Simulation summary

compound  space group  system  theory  remark  result  observed
orthorhombic La5RhAg2  #62  -  r2SCAN meta-GGA  -  states at the Fermi level per eV per atom of its element (La 5d) 1.23; states at the Fermi level per eV per atom of its element (La 4f) 0.12; states at the Fermi level per eV per atom of its element (Rh 4d) 0.19; states at the Fermi level per eV per atom of its element (Ag 4d) 0.060  -
RhTiF6  P-1  -  r²SCAN+U  -  elastic constant (C45) -1.0 GPa; elastic constant (C46) 10.4 GPa; elastic constant (C56) 22.3 GPa  -
trigonal TlTaO3  #163  -  r²SCAN+rVV10 shifted to the HSE06 gap  -  refractive index at 589 nm (across c) 2.29; refractive index at 589 nm (along c) 2.24  -
TiSi2(001) [Fddd] grown on HfIr3(111)  -  -  r²SCAN+rVV10  -  work of separation 5.23 J/m²; shortest distance across 2.40 Å; contact potential -1.29 eV  -
Ti2Ni2Ir2ZnAl  P-4m2  -  r2SCAN meta-GGA  -  plasma frequency 3.88 eV; rms Fermi velocity 4.06 ×10⁵ m/s; resistivity times mean free path 14.0 ×10⁻¹⁶ Ω m²; lowest plasma frequency 1.63 eV; highest plasma frequency 6.32 eV; resistivity times mean free path along best axis 5.46 ×10⁻¹⁶ Ω m²  -
Nb(110) bonded to tetragonal zirconia-structured HfO2(001)  -  -  r²SCAN+rVV10 with HSE06 band edges  -  electron barrier 1.68 eV  -
monoclinic ZnScInTe3  #11  -  r²SCAN + spin-orbit coupling  -  valence spin splitting 0.00 meV; valence spin splitting coefficient α 0.00 eV Å; conduction spin splitting 0.00 meV; conduction spin splitting coefficient α 0.00 eV Å  -
AlSb/Al0.0625Ga0.9375Sb on GaSb(001)  -  -  HSE06 + spin-orbit coupling  -  electron barrier from the first layer into the second -0.401 eV; hole barrier from the first layer into the second -0.415 eV; computed first layer's gap 1.456 eV; computed second layer's gap 0.640 eV  -
Ta4MoFe3  Pmmm  -  r2SCAN meta-GGA  -  states at Fermi level with spin-orbit coupling 0.65 per eV per atom  -
defect zincblende Si3P4  -  V_P defect, in the growth regime where the defect forms most readily  r²SCAN with HSE06 band edges  -  formation energy with Fermi level at valence band top (charge +2) 2.51 eV; formation energy with Fermi level at valence band top (charge +1) 2.09 eV; formation energy with Fermi level at valence band top (charge 0) 2.50 eV; formation energy with Fermi level at valence band top (charge -1) 3.23 eV  -
rhombohedral CaZr(SO4)3  #161  Al_Zr defect  r²SCAN with HSE06 band edges  -  transition level above valence band (0/-1) 2.07 eV; transition level below conduction band (0/-1) 3.83 eV  -
monoclinic Pa2IBr8  #12  -  HSE06 hybrid DFT  -  computed band gap 0.82 eV  -
monoclinic PdSeO3 (palladium selenite)  #11  N_O defect, on the 2e position, fractional coordinates 0.29, 0.25, 0.94  r²SCAN+rVV10 with HSE06 band edges  -  transition level above valence band (+1/0) 0.29 eV; transition level below conduction band (+1/0) 2.55 eV; transition level above valence band (0/-1) 1.46 eV; transition level below conduction band (0/-1) 1.38 eV  -
Sc2BaSi3O10  P21/m, #11  Sm replacing Sc, in the growth that favours it most  r²SCAN with HSE06 band edges  -  formation energy with Fermi level in mid gap 0.20 eV  -
monoclinic Ca2Ag2Ge  #15  -  r2SCAN meta-GGA  -  mean Bader basin volume (Ca) 14.7 Å³; mean Bader basin volume (Ag) 26.8 Å³; mean Bader basin volume (Ge) 31.0 Å³  -
orthorhombic GdPdIn2  #63  -  r2SCAN meta-GGA  -  net moment 1.85 μB per atom  -
non-crystalline Ge23Te38Se39  -  -  r²SCAN+rVV10  a learned potential made the glass; this method failed its lab check; its conductivities tend to be low  Allen-Feldman thermal conductivity (100 K) 0.121 W/(m K); Allen-Feldman thermal conductivity (150 K) 0.126 W/(m K); Allen-Feldman thermal conductivity (200 K) 0.129 W/(m K); Allen-Feldman thermal conductivity (250 K) 0.130 W/(m K); Allen-Feldman thermal conductivity (400 K) 0.131 W/(m K); Allen-Feldman thermal conductivity (500 K) 0.131 W/(m K)  -
rhombohedral Sr6Ni5O15  #155  -  r²SCAN+U shifted to the HSE06 gap  -  computed onset above band gap 0.09 eV; onset of direct absorption at 10 per μm 2.77 eV; direct absorption at 589 nm 0.00 per μm; efficiency of an ideal solar cell 0.5 μm thick by direct absorption 13.5 %  -
tetragonal LaYbSn  #139  -  r2SCAN meta-GGA  -  energy of formation -0.80 eV per atom  -
triclinic C4H9CaCl2N3O11  #2  -  r²SCAN+rVV10  -  volume 10.2 Å³ per atom  volume = 10.92 Å³/atom (296 K, diffraction)
Ti3InCN  P-3m1  -  r2SCAN meta-GGA  -  states at the Fermi level per eV per atom of its element (Ti 3d) 0.74; states at the Fermi level per eV per atom of its element (In 5s) 0.015; states at the Fermi level per eV per atom of its element (In 5p) 0.12; states at the Fermi level per eV per atom of its element (C 2p) 0.029; states at the Fermi level per eV per atom of its element (N 2p) 0.082  -
orthorhombic RbSe  #71  -  r²SCAN+D3(BJ)  doubtful: it includes the strain energy of another functional's geometry  energy of formation -1.09 eV per atom  -
monoclinic Zr5Ir  #12  -  r2SCAN meta-GGA  -  interband ε2 (3 eV) 15; interband ε2 (5 eV) 11  -
monoclinic Ba3Sr2Cu  #12  -  r2SCAN meta-GGA  -  field gradient Vzz (Sr) -1.55 ×10²¹ V/m²; field gradient's asymmetry (Sr) 0.78; quadrupole coupling size (Sr) 11.4 MHz; highest NQR line (Sr) 1.80 MHz; field gradient Vzz (Cu) 0.88 ×10²¹ V/m²; field gradient's asymmetry (Cu) 0.79  -
triclinic RbOsHBr6  #1  -  r²SCAN+rVV10  -  volume 30.2 Å³ per atom  -
orthorhombic Ca2Al2Hf2O9  #60  -  r2SCAN meta-GGA  -  energy of formation -3.55 eV per atom  -
trigonal Ge3TeSe2  #164  -  r²SCAN+rVV10  -  density 5.52 g/cm³; energy above competing phases 20 meV/atom; cohesive energy 3.51 eV/atom; states at Fermi level 0.08 per eV per atom  -
orthorhombic La2GeSi  #26  -  r2SCAN meta-GGA  -  electrons per atom (filled shells, Ge 4p) 2.8; band centre from the Fermi level (filled shells, Ge 4p) -2.60 eV; electrons per atom (filled shells, Si 3p) 2.7; band centre from the Fermi level (filled shells, Si 3p) -2.50 eV  -
Ni3Pt2Ga2  C2/m  -  r2SCAN meta-GGA  -  elastic constant (C11) 287 GPa; elastic constant (C12) 182 GPa; elastic constant (C13) 154 GPa; elastic constant (C22) 222 GPa; elastic constant (C23) 167 GPa; elastic constant (C33) 232 GPa  -
orthorhombic Sc3AlB4  #47  -  r2SCAN meta-GGA  -  field gradient Vzz (Al) -0.21 ×10²¹ V/m²; field gradient's asymmetry (Al) 0.70; quadrupole coupling size (Al) 0.753 MHz; highest NQR line (Al) 0.209 MHz  -
tetragonal Fe2Pd9Au  #123  -  r2SCAN meta-GGA  -  net moment 0.81 μB per atom  -
tetragonal La2MnO2Se2  #115  -  r2SCAN meta-GGA  -  energy of formation -2.72 eV per atom  -